Computed values

Task: estimate the DFT-LDA result for the zirconium titanium carbide Zr2TiC3 [I4/mmm, #139].
Answer: density of electronic states g(E) within roughly 0.2 eV on either side of the Fermi level 0.138 states/eV per atom

Task: estimate the r2SCAN meta-GGA result for B11 TiAg [P4/nmm, #129] (biaxially strained by +1.5% in the (001) plane).
Answer: density of electronic states g(E) within roughly 0.2 eV on either side of the Fermi level 0.400 states/eV per atom, Drude plasma energy ħω_p averaged over directions 4.249 eV, bare in-plane plasma frequency ω_p,ab 4.728 eV, ħω_p,c 3.073 eV, orientationally averaged ρλ figure of merit 19.80 10⁻¹⁶ Ω m² and basal-plane ρλ 16.88 10⁻¹⁶ Ω m²

Task: estimate the AM05 result for L21 ScPd2Ga.
Answer: density of electronic states g(E) within roughly 0.2 eV on either side of the Fermi level 0.486 states/eV per atom and Fermi velocity averaged over the Fermi surface 6.251 10⁵ m/s

Task: estimate the DFT (PBEsol) result for a (010) slab of hafnium titanium nitride HfTi2N3 [C2/c, #15] (film 9.2 angstroms in thickness).
Answer: density of electronic states g(E) within roughly 0.2 eV on either side of the Fermi level 0.410 states/eV per atom

Q: What does DFT-LDA give for FeSi-type RhSn (-1% strain applied along the [110] axis) (remark: doubtful)?
A: The density of electronic states g(E) within roughly 0.2 eV on either side of the Fermi level is 0.232 states/eV per atom.

Q: What does DFT (PBE) give for ZrNbSi2 [R-3m]?
A: The density of electronic states g(E) within roughly 0.2 eV on either side of the Fermi level is 0.550 states/eV per atom and the Fermi velocity averaged over the Fermi surface is 3.830 10⁵ m/s.

Q: What does DFT (PBEsol) give for a (001) slab of manganese iron gallium arsenide MnFeGaAs [P21, #4] (film 9.4 angstroms in thickness) (remark: doubtful)?
A: The density of electronic states g(E) within roughly 0.2 eV on either side of the Fermi level is 0.638 states/eV per atom, the spin polarization around the Fermi energy is 2.44 % and the highest spin moment of any atom is 2.571 μ_B.

Task: estimate the DFT (PBEsol) result for CsCl-type ZnY.
Answer: density of electronic states g(E) within roughly 0.2 eV on either side of the Fermi level 1.160 states/eV per atom, Fermi velocity averaged over the Fermi surface 2.868 10⁵ m/s, Drude plasma energy ħω_p averaged over directions 4.151 eV and orientationally averaged ρλ figure of merit 10.17 10⁻¹⁶ Ω m²

Task: estimate the DFT (PBEsol) result for Li2MgTl [Fm-3m].
Answer: density of electronic states g(E) within roughly 0.2 eV on either side of the Fermi level 0.307 states/eV per atom, Fermi velocity averaged over the Fermi surface 10.04 10⁵ m/s, Hill shear modulus 19.91 GPa, Hill Young's modulus E_H 49.04 GPa, C11 39.59 GPa and C12 25.90 GPa

Task: estimate the r2SCAN meta-GGA result for Ti3Sb [Pm-3n].
Answer: density of electronic states g(E) within roughly 0.2 eV on either side of the Fermi level 1.525 states/eV per atom

Q: What does DFT-LDA give for LuZnSn [F-43m] (on the lattice of LuAuSn)?
A: The density of electronic states g(E) within roughly 0.2 eV on either side of the Fermi level is 0.581 states/eV per atom and the Fermi velocity averaged over the Fermi surface is 6.068 10⁵ m/s.

Q: What does r2SCAN meta-GGA give for AuIn2 [Fm-3m] (+1% uniaxial strain along [001], other dimensions held)?
A: The density of electronic states g(E) within roughly 0.2 eV on either side of the Fermi level is 0.333 states/eV per atom, the Fermi velocity averaged over the Fermi surface is 12.07 10⁵ m/s, the E_strain is 0.438 meV/atom and the uniaxial stress (tension positive) is 0.754 GPa.

Task: estimate the DFT (PBE) result for Na [C2/m, #12].
Answer: density of electronic states g(E) within roughly 0.2 eV on either side of the Fermi level 0.470 states/eV per atom, Fermi velocity averaged over the Fermi surface 10.06 10⁵ m/s, Drude plasma energy ħω_p averaged over directions 6.035 eV, orientationally averaged ρλ figure of merit 13.98 10⁻¹⁶ Ω m² and E − E_bcc -2.07 meV/atom
In experiments on Na (Im-3m), the plasma energy is 5.7 eV (Drude fit to optical data).

Task: estimate the DFT (PBEsol) result for a (110) slab of hafnium niobium carbide HfNbC2 [P4/mmm, #123] (film 9.1 angstroms in thickness).
Answer: density of electronic states g(E) within roughly 0.2 eV on either side of the Fermi level 0.234 states/eV per atom

Task: estimate the DFT-LDA result for WMoCSi [P3m1, #156].
Answer: density of electronic states g(E) within roughly 0.2 eV on either side of the Fermi level 0.344 states/eV per atom and Fermi velocity averaged over the Fermi surface 4.494 10⁵ m/s

Task: estimate the optB86b-vdW result for a sheet of HfSTe (180°-twisted bilayer, Te-on-S stacking).
Answer: density of electronic states g(E) within roughly 0.2 eV on either side of the Fermi level 0.218 states/eV per atom

Task: estimate the PW91 result for white tin (Sn).
Answer: density of electronic states g(E) within roughly 0.2 eV on either side of the Fermi level 0.501 states/eV per atom and Fermi velocity averaged over the Fermi surface 12.37 10⁵ m/s

Task: estimate the r2SCAN meta-GGA result for TiB2 [P6/mmm] (on the lattice of MgB2).
Answer: density of electronic states g(E) within roughly 0.2 eV on either side of the Fermi level 0.135 states/eV per atom, Hill shear modulus 196.5 GPa, Hill Young's modulus E_H 420.2 GPa, C11 528.9 GPa, C12 38.16 GPa and C13 23.28 GPa
As measured, unstrained TiB2 (P6/mmm) has a shear modulus of 264.3 GPa, a Young's modulus of 540 GPa (ceramic, hot pressed), a C11 of 690 GPa (single crystal), a C12 of 48.98 GPa (single crystal, 300 K) and a C13 of 93 GPa (single crystal, dynamic resonance).

Q: What does optB88-vdW give for the titanium niobium molybdenum nitride TiNb2MoN4 [P3m1, #156] (biaxially strained by +1% in the (11-20) plane)?
A: The density of electronic states g(E) within roughly 0.2 eV on either side of the Fermi level is 0.398 states/eV per atom.

Q: What does LDA+SOC give for the vanadium zirconium nitride VZr2N3 [P-3m1, #164] (remark: doubtful)?
A: The density of electronic states g(E) within roughly 0.2 eV on either side of the Fermi level is 0.505 states/eV per atom.

Q: What does PW91 give for the zirconium tantalum carbide ZrTaC2 [P-6m2, #187] (lattice parameters set to ZrWC2 values)?
A: The density of electronic states g(E) within roughly 0.2 eV on either side of the Fermi level is 0.541 states/eV per atom and the Fermi velocity averaged over the Fermi surface is 3.775 10⁵ m/s.

Q: What does r2SCAN meta-GGA give for CuRu3Al2 [P-3m1]?
A: The density of electronic states g(E) within roughly 0.2 eV on either side of the Fermi level is 1.026 states/eV per atom, the Drude plasma energy ħω_p averaged over directions is 4.694 eV, the bare in-plane plasma frequency ω_p,ab is 4.966 eV, the ħω_p,c is 4.098 eV, the orientationally averaged ρλ figure of merit is 7.914 10⁻¹⁶ Ω m² and the basal-plane ρλ is 7.276 10⁻¹⁶ Ω m².

Task: estimate the r2SCAN meta-GGA result for CrB-type NbB.
Answer: density of electronic states g(E) within roughly 0.2 eV on either side of the Fermi level 0.227 states/eV per atom, Fermi velocity averaged over the Fermi surface 6.102 10⁵ m/s, Drude plasma energy ħω_p averaged over directions 4.854 eV and orientationally averaged ρλ figure of merit 14.71 10⁻¹⁶ Ω m²

Task: estimate the WC result for TiRuCN [P3m1, #156].
Answer: density of electronic states g(E) within roughly 0.2 eV on either side of the Fermi level 0.473 states/eV per atom and Fermi velocity averaged over the Fermi surface 2.973 10⁵ m/s